| Compound | Space group | Case | Theory | Electronic heat capacity coefficient γ [mJ/(mol K²)] | measured |
|---|---|---|---|---|---|
| TiMoSi2 | #31 | - | PBEsol+DMFT | 4.468 | - |
| Ti2GaC | R3m | - | PBEsol+DMFT | 3.048 | - |
| V2MoTe6 | #12 | - | PBEsol+DMFT | 6.831 | - |
| Sr2CuSO2 | Immm | - | PBEsol+DMFT | 1.920 | - |
| Co3Ni | #187 | - | PBEsol+DMFT | 55.16 | - |
| Ta3Mo(001) slab | #129 | 13.0 Å film | PBEsol+DMFT | 6.592 | - |
| Ti2VAu | #131 | - | PBEsol+DMFT | 11.560 | - |
| LiBa2RuO6 | I4/mmm | on the lattice of LiSr2RuO6 | PBEsol+DMFT | 16.37 | - |
| TiW5AlCu | #25 | - | PBEsol+DMFT | 18.576 | - |
| ZrNiSi | P-62m | - | PBEsol+DMFT | 4.824 | - |
| Na2LiNiH6 | #225 | - | PBEsol+DMFT | 6.46 | - |
| TaRu3 | #221 | on the lattice of VRu3 | PBEsol+DMFT | 10.260 | - |
| InNiO3 | R3c | - | PBEsol+DMFT | 13.950 | - |
| PtNi2Ag3O6(010) slab | #12 | 9.0 Å film | PBEsol+DMFT | 29.78 | - |
| NbCoTe2 | #64 | sheet, 1 layer | PBEsol+DMFT | 8.732 | - |
| Cr3Fe | #63 | -1.6% biaxial strain in the (001) plane | PBEsol+DMFT | 44.72 | - |
| Hf2PdGe2(100) slab | #127 | 6.5 Å film | PBEsol+DMFT | 3.905 | - |
| Sc2TiGeN | #123 | - | PBEsol+DMFT | 16.655 | - |
| hexagonal iron monogermanide (FeGe) | - | +2.4% uniaxial strain along [11-20] | PBEsol+DMFT | 35.64 | FeGe (P213): Sommerfeld coefficient = 10.6 mJ/(mol K²) (at low temperatures, from the heat capacity, on single crystals) |
| Ir8Ni | #139 | at 10 GPa | PBEsol+DMFT | 24.291 | - |
| Sc2PtPdGa4(010) slab | #38 | 8.4 Å film | PBEsol+DMFT | 8.720 | - |
| Y6CoBiSb | P-6 | - | PBEsol+DMFT | 31.806 | - |
| IrCo3Ru | R3m | - | PBEsol+DMFT | 40.450 | - |
| FeNiP | #189 | +1.8% shear strain between [11-20] and [0001] | PBEsol+DMFT | 32.94 | - |